K3 La1 O3 (Imma)
functional: r2SCAN with spin–orbit coupling
spin splitting ΔE$_{VB}$: 0.00 meV
coefficient α of the SOC-induced valence-band spin splitting: 0.00 eV Å
conduction-band spin splitting Δ$_{c}$: 0.00 meV
linear spin-splitting coefficient of the conduction band: 0.00 eV Å

Cu1 F1 Se1 Sr1(100) surface (P4/nmm), 4.0 Å film
functional: N12-SX
remark: doubtful: it includes the strain energy of another functional's geometry
surface formation energy: 0.51 J m-2

Cu3 Pd2 Zn3 (Pmmm)
functional: r²SCAN
volume per atom: 13.0 Å³ per atom

η-carbide-type Ti$_{3}$Cu$_{3}$O(111) surface, terminated by 3 Cu over 3 Ti
functional: r²SCAN
work function: 4.18 eV

α-anhydrous magnesium sulfate, O vacancy defect (Vac$_{\mathrm{O}}$), site 8g at 0.23 0.46 0.25, in the growth that favours it most
functional: r2SCAN with HSE06 band edges
remark: further charges may be stable
charge-state +2 formation energy (E$_{F}$ at the VB maximum): -1.06 eV
charge-state +1 formation energy (E$_{F}$ at the VB maximum): -0.44 eV
charge-state 0 formation energy (E$_{F}$ at the VB maximum): 1.43 eV

In1 Rh1 Zn2 (I$\bar{4}$m2)
functional: GGA-PBEsol
ρ(300 K): 23.7 micro-ohm cm

La1 Ni1 O4 Sr1 (Cmcm), at 300 K
functional: r2SCAN+U
median phonon MFP for thermal transport: 9.2 nm
median phonon group velocity (heat-carrying modes): 3.3 km/s
κ-weighted median phonon relaxation time: 2.9 ps

Al2 Ir3 Ti2 (R$\bar{3}$m)
functional: r²SCAN
volume per atom: 15.6 Å³ per atom

Cl2 I2 Th1 (C2/m)
functional: r2SCAN+rVV10
remark: elastically unstable
elastic constant C$_{46}$: -1.2 GPa

In3 Mg1 Rh4 (I4/mmm)
functional: r²SCAN
modulus of rigidity: 81.1 GPa
Young's modulus: 209 GPa
Poisson's ratio: 0.29
density: 10.1 g/cm3
K: 162 GPa
elastic anisotropy (universal index): 0.16

O1 Sc2 (Pn$\bar{3}$m)
functional: r2SCAN+rVV10
formation energy: -1.99 eV per atom

Al1 Mg1 Pd14 (P4/mmm)
functional: r²SCAN
partial DOS of Pd 4d states at E$_{F}$ per eV and Pd atom: 1.17
partial DOS of Al 3p states at E$_{F}$ per eV and Al atom: 0.16

rhombohedral lead niobate (R3m)
functional: r2SCANh
volume per atom: 13.7 Å³ per atom
measured: volume 13.62 Å³/atom (diffraction)

Bi1 Rh1 Se1 (P2$_{1}$3), substitutional S on the Se site (S$_{\mathrm{Se}}$), in the growth that favours it most
functional: r2SCAN with HSE06 band edges
energy of defect formation with the Fermi level at the gap centre: 0.11 eV

Bi2 In3 O8 (C2/m)
functional: r²SCAN
volume per atom: 14.6 Å³ per atom

YFe4B (P6/mmm)
functional: r²SCAN
remark: metallic, and in good metals electrons carry most of the heat
Pugh's ratio B/G: 1.70
compressional wave velocity: 6.26 km/s
transverse speed of sound: 3.60 km/s
average sound velocity: 3.99 km/s
Debye temperature T$_{D}$: 504 K
κ$_{min}$: 1.3 W/m·K

alpha-aluminum(III) oxide, interstitial Cu (Cu$_{\mathrm{i}}$)
functional: HSE
0–0 transition energy for electron capture starting from charge state +2: 5.34 eV
Franck–Condon relaxation energy on electron trapping by the +2 charge state: 1.51 eV
mean energy of the phonons coupled to electron capture by a center of charge +2: 88 meV
lower-bound estimate of the Huang–Rhys parameter S for electron trapping in charge state +2: 17.1
classical electron capture barrier for charge state +2: 2.43 eV
vertical emission energy for radiative electron capture by the +2 state: 3.83 eV

Al1 Ir1 Mn1 Ta1 (F$\bar{4}$3m)
functional: r²SCAN
remark: without LO-TO splitting
highest phonon wavenumber at q = 0 (without LO–TO splitting): 319 cm^-1

Cd4 S2 Se3 Zn1 (R3m), -2% biaxial strain in the (0001) plane
functional: HSE
calculated electronic band gap: 1.50 eV

Br6 La1 Pu1 Rb1 (P$\bar{3}$1c)
functional: r2SCAN+U
distance to the convex hull: 25 meV atom⁻¹
density: 4.14 g/cm3

Mn1 O6 Sr2 Ti1 (P4/mmm)
functional: r2SCAN+U
shortest Mn–O distance: 1.89 Å
shortest Ti–O distance: 1.93 Å
shortest Sr–O distance: 2.72 Å

cristobalite-like germanium(IV) selenide (I$\bar{4}$2d), at 600 K
functional: r2SCAN+rVV10
median phonon MFP for thermal transport: 13 nm
median phonon group velocity (heat-carrying modes): 1.6 km/s
κ-weighted median phonon relaxation time: 7.6 ps

Al1 Ga1 Mg1 Se4 (I$\bar{4}$)
functional: r2SCAN+rVV10
elastic constant C$_{11}$: 58.9 GPa
elastic constant C$_{12}$: 25.9 GPa
elastic constant C$_{13}$: 35.0 GPa
elastic constant C$_{33}$: 56.5 GPa
elastic constant C$_{44}$: 33.8 GPa
elastic constant C$_{66}$: 27.1 GPa

La2ZnNiO6 (R-3)
functional: r2SCAN+U
distance to the convex hull: 2 meV atom⁻¹
density: 7.19 g/cm3